{"compound": "YRh2", "space_group": "Fd-3m, no. 227", "method": "PBEsol", "phonon-limited resistivity at 300 K [μΩ cm]": 25}
{"compound": "Ba2FeReO6", "space_group": "P63mc", "system": "double counting: following, kelvin: 600", "method": "PBEsol+DMFT at 600 K, paramagnetic", "paramagnet's gap by DMFT [eV]": 0.0, "paramagnet's largest lasting local moment along one axis by DMFT [μB]": 4.7, "largest instantaneous local moment along one axis by DMFT [μB]": 4.69}
{"compound": "FeVF6", "space_group": "R-3, no. 148", "method": "r2SCAN", "volume [Å³ per atom]": 13}
{"compound": "w-BN", "space_group": "P63mc", "system": "+3% shear strain between [1-100] and [0001]", "method": "PBEsol", "mean distance to the nearest neighbour [Å]": 1.551, "shortest distance from N to its first shell of neighbours [Å]": 1.549, "longest distance from N to its first shell of neighbours [Å]": 1.574}
{"compound": "Fe2PCl", "space_group": "P4mm, no. 99", "method": "r2SCAN", "remark": "doubtful", "calculated band gap [eV]": 0.0}
{"compound": "Li8Hg3S6", "space_group": "C2, no. 5", "method": "r2SCAN", "magnetic moment [μB per atom]": 0.0}
{"compound": "ZrTaSe4", "space_group": "P2/m, no. 10", "method": "r2SCAN+rVV10", "density [g/cm³]": 6.88, "energy above competing phases [meV/atom]": 38, "cohesive energy [eV/atom]": 5.40, "states at Fermi level [per eV per atom]": 0.35}
{"compound": "FeB (iron monoboride)", "space_group": "Cmcm, no. 63", "expt.": "FeB (FeB type, Pnma): saturation moment per atom 0.56 μB (bulk magnetic measurements); FeB (Pnma): ordered moment 1.1 μB (for Fe, 4 K, magnetisation)", "method": "PBE", "largest atomic moment [μB]": 1.28, "magnetisation [T]": 0.00, "size of the spin polarisation at Fermi level [%]": 0.0, "lead of parallel spins over the best other order [meV per magnetic atom]": -1.4}